First-principles data

Calculations on RhSr3KO6 (R-3c) with r²SCAN yield a bulk modulus divided by modulus of rigidity of 1.83, a longitudinal sound velocity of 5.39 km/s, a shear sound velocity of 3.03 km/s, a Debye-averaged speed of sound of 3.37 km/s, a Debye temp. of 409 K and a glass limit of κ_lat of 1.1 W/(m K). Calculations on PdRhHfSc (F-43m) with r²SCAN (remark: metallic, and in good metals electrons carry most of the heat) yield a bulk modulus divided by modulus of rigidity of 3.82, a longitudinal sound velocity of 4.51 km/s, a shear sound velocity of 1.99 km/s, a Debye-averaged speed of sound of 2.24 km/s, a Debye temp. of 257 K and a glass limit of κ_lat of 0.70 W/(m K). Calculations on Ag3CoTi8 (P4/mmm) with r²SCAN (remark: metallic, and in good metals electrons carry most of the heat) yield a bulk modulus divided by modulus of rigidity of 2.15, a longitudinal sound velocity of 5.61 km/s, a shear sound velocity of 3.01 km/s, a Debye-averaged speed of sound of 3.36 km/s, a Debye temp. of 393 K and a glass limit of κ_lat of 1.0 W/(m K). Calculations on BiSnZr6 (Amm2) with r²SCAN (remark: metallic, and in good metals electrons carry most of the heat) yield a bulk modulus divided by modulus of rigidity of 2.38, a longitudinal sound velocity of 4.50 km/s, a shear sound velocity of 2.33 km/s, a Debye-averaged speed of sound of 2.61 km/s, a Debye temp. of 275 K and a glass limit of κ_lat of 0.64 W/(m K). Calculations on Ga6Ti10C (P-31m) with r²SCAN (remark: metallic, and in good metals electrons carry most of the heat) yield a bulk modulus divided by modulus of rigidity of 1.50, a longitudinal sound velocity of 6.58 km/s, a shear sound velocity of 3.91 km/s, a Debye-averaged speed of sound of 4.33 km/s, a Debye temp. of 516 K and a glass limit of κ_lat of 1.3 W/(m K). Calculations on La3Rh2CuIn3 (P-62m) with r²SCAN (remark: metallic, and in good metals electrons carry most of the heat) yield a bulk modulus divided by modulus of rigidity of 2.94, a longitudinal sound velocity of 3.80 km/s, a shear sound velocity of 1.84 km/s, a Debye-averaged speed of sound of 2.07 km/s, a Debye temp. of 216 K and a glass limit of κ_lat of 0.51 W/(m K). Calculations on Nd2Fe2Si2C (C2/m) with r²SCAN (remark: metallic, and in good metals electrons carry most of the heat) yield a bulk modulus divided by modulus of rigidity of 1.44, a longitudinal sound velocity of 5.23 km/s, a shear sound velocity of 3.14 km/s, a Debye-averaged speed of sound of 3.47 km/s, a Debye temp. of 401 K and a glass limit of κ_lat of 0.96 W/(m K). Calculations on ScAg2Zn2 (Cm) with r²SCAN (remark: metallic, and in good metals electrons carry most of the heat) yield a bulk modulus divided by modulus of rigidity of 3.27, a longitudinal sound velocity of 4.18 km/s, a shear sound velocity of 1.95 km/s, a Debye-averaged speed of sound of 2.20 km/s, a Debye temp. of 256 K and a glass limit of κ_lat of 0.69 W/(m K). Calculations on Zn-kapellasite (Cu3ZnO6H6Cl2) with r²SCAN+rVV10 yield a bulk modulus divided by modulus of rigidity of 2.02, a longitudinal sound velocity of 4.87 km/s, a shear sound velocity of 2.66 km/s, a Debye-averaged speed of sound of 2.97 km/s, a Debye temp. of 402 K and a glass limit of κ_lat of 1.2 W/(m K). Calculations on WTa10 (C2/m) with r²SCAN (remark: metallic, and in good metals electrons carry most of the heat) yield a bulk modulus divided by modulus of rigidity of 3.04, a longitudinal sound velocity of 4.24 km/s, a shear sound velocity of 2.03 km/s, a Debye-averaged speed of sound of 2.28 km/s, a Debye temp. of 260 K and a glass limit of κ_lat of 0.68 W/(m K). Calculations on VCo3 (Pm-3m) with r²SCAN (remark: metallic, and in good metals electrons carry most of the heat) yield a bulk modulus divided by modulus of rigidity of 1.95, a longitudinal sound velocity of 6.56 km/s, a shear sound velocity of 3.62 km/s, a Debye-averaged speed of sound of 4.04 km/s, a Debye temp. of 543 K and a glass limit of κ_lat of 1.6 W/(m K). Calculations on Cu8Sc3Y (P3m1) with r²SCAN (remark: metallic, and in good metals electrons carry most of the heat) yield a bulk modulus divided by modulus of rigidity of 2.50, a longitudinal sound velocity of 5.03 km/s, a shear sound velocity of 2.57 km/s, a Debye-averaged speed of sound of 2.88 km/s, a Debye temp. of 345 K and a glass limit of κ_lat of 0.92 W/(m K). Calculations on ScNiIrSn (F-43m) with r²SCAN yield a bulk modulus divided by modulus of rigidity of 3.56, a longitudinal sound velocity of 4.61 km/s, a shear sound velocity of 2.09 km/s, a Debye-averaged speed of sound of 2.35 km/s, a Debye temp. of 278 K and a glass limit of κ_lat of 0.77 W/(m K). With r²SCAN+rVV10, we obtain for C16H18O2 (Fdd2) a bulk modulus divided by modulus of rigidity of 2.48, a longitudinal sound velocity of 3.68 km/s, a shear sound velocity of 1.88 km/s, a Debye-averaged speed of sound of 2.11 km/s, a Debye temp. of 304 K and a glass limit of κ_lat of 0.97 W/(m K). With r²SCAN+rVV10, we obtain for Sr4N2IBr (R-3m) a bulk modulus divided by modulus of rigidity of 1.62, a longitudinal sound velocity of 4.38 km/s, a shear sound velocity of 2.55 km/s, a Debye-averaged speed of sound of 2.83 km/s, a Debye temp. of 286 K and a glass limit of κ_lat of 0.61 W/(m K). Calculations on Cu3Y4O4S4 (I-42m) with r²SCAN (remark: metallic, and in good metals electrons carry most of the heat) yield a bulk modulus divided by modulus of rigidity of 2.18, a longitudinal sound velocity of 5.30 km/s, a shear sound velocity of 2.83 km/s, a Debye-averaged speed of sound of 3.16 km/s, a Debye temp. of 374 K and a glass limit of κ_lat of 0.96 W/(m K). Calculations on K3Nd(C2O4)3·3H2O (P-1) with r²SCAN+rVV10 yield a bulk modulus divided by modulus of rigidity of 2.46, a longitudinal sound velocity of 4.26 km/s, a shear sound velocity of 2.19 km/s, a Debye-averaged speed of sound of 2.45 km/s, a Debye temp. of 319 K and a glass limit of κ_lat of 0.92 W/(m K). Calculations on Y8C5 (C2/m) with r²SCAN (remark: metallic, and in good metals electrons carry most of the heat) yield a bulk modulus divided by modulus of rigidity of 2.18, a longitudinal sound velocity of 5.17 km/s, a shear sound velocity of 2.76 km/s, a Debye-averaged speed of sound of 3.08 km/s, a Debye temp. of 333 K and a glass limit of κ_lat of 0.78 W/(m K). With r²SCAN, we obtain for ZrOs2 (P63/mmc) (remark: metallic, and in good metals electrons carry most of the heat) a bulk modulus divided by modulus of rigidity of 2.87, a longitudinal sound velocity of 5.13 km/s, a shear sound velocity of 2.50 km/s, a Debye-averaged speed of sound of 2.81 km/s, a Debye temp. of 327 K and a glass limit of κ_lat of 0.86 W/(m K). Experiment gives it a Debye temperature of 346 K (polycrystal, calorimetric, low-temperature heat capacity). With r²SCAN, we obtain for SrCa11 (P4/mmm) a bulk modulus divided by modulus of rigidity of 2.01, a longitudinal sound velocity of 4.16 km/s, a shear sound velocity of 2.28 km/s, a Debye-averaged speed of sound of 2.54 km/s, a Debye temp. of 214 K and a glass limit of κ_lat of 0.39 W/(m K). Calculations on Ba2Pd6ZnSi (R-3m) with r²SCAN (remark: metallic, and in good metals electrons carry most of the heat) yield a bulk modulus divided by modulus of rigidity of 3.47, a longitudinal sound velocity of 3.93 km/s, a shear sound velocity of 1.79 km/s, a Debye-averaged speed of sound of 2.02 km/s, a Debye temp. of 218 K and a glass limit of κ_lat of 0.55 W/(m K). Calculations on AlRh2Mg4Si (P-6m2) with r²SCAN (remark: metallic, and in good metals electrons carry most of the heat) yield a bulk modulus divided by modulus of rigidity of 1.77, a longitudinal sound velocity of 6.12 km/s, a shear sound velocity of 3.47 km/s, a Debye-averaged speed of sound of 3.86 km/s, a Debye temp. of 446 K and a glass limit of κ_lat of 1.1 W/(m K). Calculations on La2Y3S4 (C2/m) with r²SCAN (remark: metallic, and in good metals electrons carry most of the heat) yield a bulk modulus divided by modulus of rigidity of 1.83, a longitudinal sound velocity of 5.08 km/s, a shear sound velocity of 2.86 km/s, a Debye-averaged speed of sound of 3.18 km/s, a Debye temp. of 325 K and a glass limit of κ_lat of 0.71 W/(m K). Calculations on HfCaTeO6 (P-31c) with r²SCAN yield a bulk modulus divided by modulus of rigidity of 1.98, a longitudinal sound velocity of 5.42 km/s, a shear sound velocity of 2.98 km/s, a Debye-averaged speed of sound of 3.32 km/s, a Debye temp. of 414 K and a glass limit of κ_lat of 1.1 W/(m K).